Simulation summary

| Crystal | Symmetry | Case | Functional | Remark | Calculated energy band gap [eV] | measured |
|---|---|---|---|---|---|---|
| TlSrSBr | R3m | - | HSE06 | - | 3.41 | - |
| 1T-VTe2 | P-3m1 | +3% biaxial strain in the (0001) plane | rev-vdW-DF2 | - | 0.00 | - |
| wurtzite ZnS | P63mc | - | revPBE+D3 | - | 2.42 | band gap 3.91 eV (2H, 2 K, gap at Gamma) |
| Eu2BiNbO6 | C2/m | - | HSE06 | - | 1.26 | - |
| ordered CuIn0.5Ga0.5Te2 | I-42m | - | r2SCANh | - | 0.78 | CuIn0.5Ga0.5Te2 (alloy, I-42d): band gap 1.27 eV (film, optical absorption) |
| B2 CoAl | Pm-3m | - | HSEsol | - | 0.00 | band gap 0 eV (metallic, no gap) |
| Ca3Ag2Ga9 | Immm | - | r2SCAN | - | 0.00 | - |
| TiFeCoAl | F-43m | - | r2SCAN | - | 0.43 | - |
| Au2PdCuIn2 | P-4m2 | - | WC | - | 0.00 | - |
| monoclinic PrNbO4 | - | - | HSE06 | 4f levels left out | 5.35 | - |
| MgPb3Sn2S6 | P3m1 | biaxial ε∥ = -1.5%, (0001) plane | HSE06 | doubtful: so small a gap may close between the k-points | 0.02 | - |
| SnSbS2Cl | P21/m | - | HSE06 | - | 1.60 | - |
| TiNbPd2 | P4/mmm | - | r2SCAN | - | 0.00 | - |
| ordered Ba0.5Sr2.5SiO5 | Fmm2 | - | HSE06 | - | 5.23 | - |
| Ba8PbGeP2 | P4/mmm | superlattice period 1 + 1 | HSE06 | - | 0.00 | - |
| Sc3Rh2Pt | P4/mmm | - | SOGGA11 | - | 0.00 | - |